First-principles data

* ordered PtS0.5Se0.5 [P-4m2]: DFT (PBEsol) volume 19.7 Å³/atom
* V2CrW3Pt6 [C2/m]: r2SCAN meta-GGA (remark: not the ground state; doubtful) volume 14.8 Å³/atom
* HfSn2C3 [P3m1]: r2SCAN meta-GGA volume 16.0 Å³/atom
* B2 PdCu [Pm-3m]: r2SCAN meta-GGA volume 13.3 Å³/atom; vs measured: volume 13.34 Å³/atom (diffraction)
* LaMgNi2Ge2 [P-3m1]: r2SCAN meta-GGA volume 17.6 Å³/atom
* ordered Hf0.5Zr0.5O2 [P21], 4 + 4 superlattice: HSE06 hybrid DFT volume 11.2 Å³/atom
* Ta2Co [I4/mcm], -2% biaxial strain in the (110) plane: r2SCAN meta-GGA volume 15.1 Å³/atom; vs measured: unstrained Ta2Co (I4/mcm): volume 15.49 Å³/atom (diffraction)
* LiGeP [P3m1]: PET-MAD-S 1.6+D3(BJ) (machine-learned potential) volume 18.4 Å³/atom
* PrH2 [Fm-3m]: r2SCAN meta-GGA volume 14.3 Å³/atom; vs measured: volume 13.99 Å³/atom (diffraction)
* silver metaborate (AgBO2) [C2/m]: MACE-MPA-0 (machine-learned potential) volume 13.4 Å³/atom
* Ni5As [C2/m]: r2SCAN meta-GGA volume 10.9 Å³/atom
* ZnGa2SiAs4 [I-42m], -2% biaxial strain in the (100) plane: HISS volume 21.4 Å³/atom
* ilmenite cadmium metastannate, +2.4% biaxial strain in the (10-10) plane: DFT (PBEsol) volume 13.3 Å³/atom
* ordered CaS0.8Se0.2 [I4/mmm]: PET-OMAD-S (machine-learned potential) volume 22.9 Å³/atom
* Ag2BeSnS4 [I-4]: r2SCAN+rVV10 volume 20.9 Å³/atom
* Pt2Ge2TeSe [P21], -2% uniaxial strain along [010]: r2SCAN meta-GGA volume 19.5 Å³/atom